r2SCAN meta-GGA run on Zn4MgLa5 (space group P4/mmm, no. 123) finished: atomic volume = 27.4 Å³ per atom
r²SCAN+U run on KFePtO4 (space group Pnma) finished: atomic volume = 13.5 Å³ per atom
vdW-DF-cx run on rutile CrO2 finished: atomic volume = 9.4 Å³ per atom [observed: volume = 9.50 Å³/atom (diffraction)]
MACE-MPA-0 (machine-learned potential) run on Pd5YS (space group P4/mmm, no. 123) finished: atomic volume = 17.0 Å³ per atom
r²SCAN+rVV10 run on Ca3SiO4Br2 (space group P-1, no. 2) finished: atomic volume = 17.6 Å³ per atom
HSE06 hybrid DFT run on AlAgCo2 (space group P3m1, no. 156), +2% [1-100] uniaxial strain finished: atomic volume = 14.5 Å³ per atom
r2SCAN meta-GGA run on AlNi6Ca2Si (space group R-3, no. 148) finished: atomic volume = 15.7 Å³ per atom
r2SCAN meta-GGA run on ReW7Si4 (space group P4mm, no. 99) finished: atomic volume = 14.5 Å³ per atom
r²SCAN+rVV10 run on CsLuMgSe3 (space group Cmcm) finished: atomic volume = 30.0 Å³ per atom
r2SCAN meta-GGA run on AlZn4Au5 (space group P4/mmm, no. 123) finished: atomic volume = 15.7 Å³ per atom
r2SCAN meta-GGA run on Co9MoV2 (space group R3m, no. 160) finished: atomic volume = 11.0 Å³ per atom
BEEF-vdW run on Zr3GeO8 (space group Pmmm, no. 47) finished: atomic volume = 12.4 Å³ per atom [observed: Zr3GeO8 (I-42m): volume = 10.91 Å³/atom (diffraction)]
r²SCAN+U run on Mn7CuLa8O24 (space group Pm-3m, no. 221) finished: atomic volume = 11.8 Å³ per atom
MACE-MPA-0 (machine-learned potential) run on AuAgNb (space group P63/mmc, no. 194) finished: atomic volume = 17.4 Å³ per atom
r2SCAN meta-GGA run on Zn4Au2Pd3 (space group C2/m, no. 12) finished: atomic volume = 14.8 Å³ per atom
r2SCAN meta-GGA run on SnAgDy (space group P63mc, no. 186) finished: atomic volume = 23.6 Å³ per atom
HSE06 hybrid DFT run on Pb2OSe (space group P4/nmm, no. 129) finished: atomic volume = 25.0 Å³ per atom
r2SCAN meta-GGA run on KGaSb4 (space group Pnma) finished: atomic volume = 33.5 Å³ per atom
SevenNet-l3i5 (machine-learned potential) run on Ag5Pd5Mg2 (space group C2/m, no. 12) finished: atomic volume = 16.8 Å³ per atom
r2SCAN meta-GGA run on Al2Pt2Mg (space group Pmmn, no. 59) finished: atomic volume = 16.6 Å³ per atom
r2SCAN meta-GGA run on Co2MgY2 (space group C2/c, no. 15) finished: atomic volume = 20.6 Å³ per atom
revPBE run on Ga3Co (space group P42/mnm, no. 136) finished: atomic volume = 16.2 Å³ per atom [observed: volume = 15.60 Å³/atom (diffraction)]
r2SCAN meta-GGA run on Au5Cr (space group P-3m1, no. 164) finished: atomic volume = 17.2 Å³ per atom
r2SCAN meta-GGA run on ferroelectric perovskite TiCdO3 (space group Pna21, no. 33) finished: atomic volume = 11.0 Å³ per atom [observed: volume = 11.03 Å³/atom (diffraction)]
r2SCAN meta-GGA run on W2Ti2C3 (space group R-3m, no. 166) finished: atomic volume = 11.1 Å³ per atom
HSE06 hybrid DFT run on Cu4Ru5Nb3 (space group Pmmm, no. 47) finished: atomic volume = 13.8 Å³ per atom
r2SCAN meta-GGA run on Pd2NiAs4 (space group C2/m, no. 12) finished: atomic volume = 16.8 Å³ per atom
r2SCAN meta-GGA run on SrCO3 (space group Imm2, no. 44) finished: atomic volume = 13.7 Å³ per atom [observed: SrCO3 (Pnma): volume = 12.95 Å³/atom (diffraction)]
DFT (PBE) run on alpha-Co2SiO4 finished: atomic volume = 10.6 Å³ per atom [observed: volume = 10.56 Å³/atom (300 K, diffraction)]
r2SCAN meta-GGA run on Y3ZnGe3 (space group C2/m) finished: atomic volume = 21.5 Å³ per atom
DFT (PBEsol) run on PbRhSc (space group Pnma, no. 62) finished: atomic volume = 19.6 Å³ per atom
r²SCAN+rVV10 run on Cu2CaCs2Cl6 (space group C2/m, no. 12) finished: atomic volume = 28.1 Å³ per atom